DFT results

We ran HSE06 on MgIrF6 (P312) and found that its calculated band gap is 2.17 eV.
When beta-Al2TiO5 (Cmcm) is calculated with vdW-DF-C09, the calculated band gap is 3.08 eV.
We ran HSE06 on BiMgIrO6 (P-31c) and found that its calculated band gap is 0.88 eV.
When Cd3Hg2S5 (#160) (uniaxial strain ε = -3% along [0001]) is calculated with CAM-B3LYP, the calculated band gap is 3.62 eV.
We ran HSEsol on OsO4 (#15) and found that its calculated band gap is 5.06 eV.
We ran r²SCAN+U on Sr3NiO4 (#12) and found that its calculated band gap is 1.83 eV.
Experiment gives WTe2 (6-layer polytype, Pmn21) a band gap of 0.03 eV (film, doped, 2 layers, 10 K, ARPES). We ran GW (G₀W₀@r²SCAN) on WTe2 (P-6m2) and found that its calculated band gap is 1.26 eV.
When KCa2Zn2C6Cl (#156) is calculated with r²SCAN+rVV10, the calculated band gap is 0.00 eV.
We ran LDA on BaSrTe2 (R3m) and found that its calculated band gap is 1.62 eV.
When YNb3S6 (P63/mcm) is calculated with r²SCAN, the calculated band gap is 0.52 eV.
We ran HSE06 on SrSiTeO6 (#149) and found that its calculated band gap is 5.42 eV.
We ran HSE06 on Ca3Bi2Te6 (#166) and found that its calculated band gap is 1.59 eV.
When BaTiTe3 (#194) is calculated with HSE06, the calculated band gap is 0.00 eV.
When Ca3Ag3P (#63) is calculated with r²SCAN, the calculated band gap is 0.00 eV.
When Li2SnF6 (P-31m) is calculated with HSE06, the calculated band gap is 7.61 eV.
When Rb3La3CeS8 (#166) is calculated with HSE06, the calculated band gap is 2.62 eV.
When BaTiP2S8 (P-3) is calculated with HSE06, the calculated band gap is 1.56 eV.
We ran evGW0@r²SCAN on Na2GeO3 (#36) and found that its calculated band gap is 6.21 eV.
When BiCuRuO5 (C2/c) is calculated with HSE06, the calculated band gap is 0.45 eV.
When PtCu6In (#187) (7.5 GPa) is calculated with BEEF-vdW, the calculated band gap is 0.00 eV.
When Sr2Bi3RuO12 (#5) is calculated with HSE06, the calculated band gap is 2.27 eV.
When CaPbZr2O6 (Imm2) is calculated with r²SCAN+rVV10, the calculated band gap is 3.68 eV.
We ran PBEsol+DMFT on VMnAl2 (#123) (biaxial ε_∥ = -3%, (001) plane) and found that its calculated band gap is 0.00 eV.
We ran r²SCAN+rVV10 on MoVSe4 (#187) (remark: doubtful: the gap is so narrow that the bands may be crossed or inverted) and found that its calculated band gap is 0.11 eV.
When C13H15NO (#2) is calculated with HSE06, the calculated band gap is 4.52 eV.
When Rb3CeF8 (I4/mmm) is calculated with HSE06, the calculated band gap is 0.31 eV.
We ran HSE06 on K5Te3 (I4/m) and found that its calculated band gap is 0.89 eV.
When C10H11MnO3 (#11) is calculated with r²SCAN+rVV10, the calculated band gap is 3.91 eV.
When Ga2Sc3N5 (#12) is calculated with LC-ωPBE, the calculated band gap is 6.79 eV.
When RhCo6Pt (#187) is calculated with HISS, the calculated band gap is 0.00 eV.
When Li2CaMgCl6 (#146) is calculated with r²SCAN+D3(BJ), the calculated band gap is 6.48 eV.
When Sr2GaTaO6 (#87) is calculated with TASK, the calculated band gap is 5.22 eV.